DFT results

r²SCAN predicts that SrGa4Sn4 [P42/nmc] has a volume of 24.9 Å³/atom.
PET-MAD-S 1.6 (machine-learned potential) predicts that GaAl$_{2}$P$_{2}$Sb [P3m1] has a volume of 23.1 Å³/atom.
SevenNet-l3i5 (machine-learned potential) predicts that KNO$_{2}$ [P2$_{1}$/c] has a volume of 19.1 Å³/atom. Experimentally, KNO2 (Cm) has a volume of 18.41 Å³/atom (diffraction).
GGA-PBEsol predicts that LaCd$_{2}$SiN [Cmcm] has a volume of 19.3 Å³/atom.
HSE predicts that SbNO [I2$_{1}$2$_{1}$2$_{1}$] (uniaxially strained by -3% along [001]) has a volume of 20.4 Å³/atom.
r²SCAN gives La$_{2}$CrN$_{3}$ [Immm] a volume of 15.3 Å³/atom.
rev-vdW-DF2 gives La$_{2}$YHf [Pmmm] a volume of 30.1 Å³/atom.
PET-MAD-S 1.6 (machine-learned potential) gives Si$_{6}$C$_{4}$SnGe [Cm] a volume of 14.8 Å³/atom.
SOGGA predicts that Ca$_{6}$AlSnO$_{2}$ [Fm$\bar{3}$m] ((001) in-plane biaxial strain of +3%) has a volume of 22.4 Å³/atom.
PET-OMat-S (machine-learned potential) gives ScGaAl$_{2}$N$_{4}$ [Cmmm] (uniaxially strained by +1.2% along [100]) a volume of 9.7 Å³/atom.
PET-MAD-S 1.6 (machine-learned potential) predicts that TaNi$_{2}$B$_{4}$ [Immm] (pressure: 3 GPa) has a volume of 8.4 Å³/atom.
r²SCAN predicts that Cu$_{6}$Hf$_{2}$TiAs$_{6}$ [P$\bar{3}$1m] has a volume of 16.6 Å³/atom.
r²SCAN gives Sr$_{2}$Cu$_{5}$Au$_{12}$ [R$\bar{3}$m] a volume of 18.2 Å³/atom.
r2SCAN+rVV10 gives Ta$_{3}$SBr$_{7}$ [Cm] a volume of 25.0 Å³/atom.
r2SCAN+rVV10 predicts that C$_{6}$H$_{4}$N$_{2}$O$_{5}$ [P2$_{1}$2$_{1}$2$_{1}$] has a volume of 10.0 Å³/atom. Measurements on it find a volume of 10.78 Å³/atom (diffraction).
r2SCAN+rVV10 gives CaLa$_{5}$Sb$_{6}$ [C2/m] a volume of 34.5 Å³/atom.